Calculated properties

Ba2KN4Re in P21 by HSE06 -> calculated bandgap 3.65 eV
HfNiPt6 in P4/mmm by r2SCAN -> ηQ(Hf) 0.00, Vzz(Ni) -9.53 ×10²¹ V/m², ηQ(Ni) 0.00
Pd3S4 in Fd-3m by r2SCAN -> modulus of elasticity in shear 28.5 GPa, E-modulus 78.9 GPa, transverse contraction ratio 0.38, crystal density 5.87 g/cc, B 114 GPa, universal elastic anisotropy (AU) 0.00
Li2VP2O7 in P-1 by r²SCAN+U -> formation enthalpy -2.53 eV per atom
MnO3Ti in R3c by r²SCAN+U and HSE06 -> electronic part of the relative permittivity (εel) 5.19, lattice contribution to the permittivity ε_latt 24.3, refractive index 2.28, optical anisotropy Δn 0.151, normal-incidence reflectivity from ε∞ 0.152, electronic polarisability 7.49 Å³ per formula unit [experiment: MnO3Ti (pyrophanite): refractive index = 2.48 (at 589 nm, single listed index); MnO3Ti (pyrophanite, R-3): size of the birefringence = 0.27 (at 589 nm)]
R-3m Bi(0001) on F-43m GaAs(110) by r²SCAN+rVV10 -> shortest nearest-neighbor distance across the interface 2.96 Å, interface dipole -0.40 eV
Lu7O12Y in I212121 by r2SCAN -> C44 81.3 GPa, C55 81.9 GPa, C66 82.5 GPa
TlHgSbCl6 in P-31c by r²SCAN+rVV10 -> Vzz(Tl) -0.45 ×10²¹ V/m², ηQ(Tl) 0.00, Vzz(Sb) 0.48 ×10²¹ V/m², ηQ(Sb) 0.00, magnitude of CQ(Sb) 6.36 MHz, highest-frequency Sb NQR line 1.91 MHz
As8Se3 in R-3m by r²SCAN+rVV10 -> DOS at the Fermi level 0.087 per eV per atom
Ca2MoO8Te in P2, neutral vacancy on the oxygen sublattice, O-rich limit by r2SCAN -> energy of formation 2.12 eV
Ge2RuZr2 in P4/mbm by r2SCAN -> density of states within about 0.2 eV of the Fermi energy 0.309 states/eV per atom, Hill shear modulus 77.49 GPa, VRH-averaged elastic modulus E 201.1 GPa, elastic constant C11 235.5 GPa, elastic constant C12 173.3 GPa, elastic constant C13 109.2 GPa
AsAuLa2 in Cmcm by r²SCAN+rVV10 -> C44 31.7 GPa, C55 55.2 GPa, C66 11.8 GPa
CuLa2O6Rh in P-1 by r²SCAN+U -> net spin moment 0.20 Bohr magnetons per atom
MoNb15O41 in C2, (10-1) surface, O termination above Nb (out of NbO2), O, O (out of NbO), Nb (out of NbO), O, O (out of NbO), O, Nb (out of NbO), O, 2 O (out of NbO2) and Nb by r2SCAN -> electron work function 6.30 eV
ahlfeldite (NiSeO3·2H2O) by r²SCAN+U -> calculated bandgap 4.33 eV
MgTe in Pmmn by r²SCAN+rVV10 -> calculated direct band gap with SOC 2.81 eV [experiment: MgTe (F-43m): band gap = 3.6 eV]
In4GeSe4 in Pa-3 by r²SCAN + spin-orbit coupling -> valence-band spin splitting 0.00 meV, spin-splitting coefficient αVB 0.00 eV Å, conduction-electron spin splitting 0.00 meV, spin-splitting parameter α of the conduction band 0.00 eV Å
CoSb3Zr5 in P63/mcm by r2SCAN (remark: metallic, and in good metals electrons carry most of the heat) -> Pugh's ratio B/G 1.71, vl 5.27 km/s, transverse sound velocity 3.02 km/s, mean sound speed 3.35 km/s, Debye temperature θD 364 K, amorphous limit of the lattice thermal conductivity 0.83 W m⁻¹ K⁻¹
CaCl6Co2 in C2/m by r²SCAN+U+rVV10 -> conduction-band mass along the layers 12 mₑ, density-of-states mass of conduction electrons 17 mₑ, CB effective density of states at 300 K 1.7e+21 cm⁻³, ΔE to next CB (same spin) 0.00 eV, mh* 6.9 mₑ, in-plane hole effective mass 5.6 mₑ
Ga4Sb3As in I-42m, Sb vacancy, site 4d at 0 0.5 0.25, in the growth that favours it most by r²SCAN+rVV10 with HSE06 band edges -> defect formation energy at mid-gap 2.27 eV
Ag2BaBi2 in P4/nmm by r2SCAN -> average energy of a set of vacancies 0.72 eV
MgHgSe2 in C2/m by r²SCAN + spin-orbit coupling -> valence-band spin splitting 0.00 meV, spin-splitting coefficient αVB 0.00 eV Å, conduction-electron spin splitting 0.00 meV, spin-splitting parameter α of the conduction band 0.00 eV Å
Ti3Pt5–Si(100) interface by r2SCAN -> interface energy per unit area 0.60 J/m²
AlInPSb in R3m, under biaxial strain of -1.2% in the (0001) plane by PET-MAD-S 1.6 (machine-learned potential) -> volume 26.7 Å³ per atom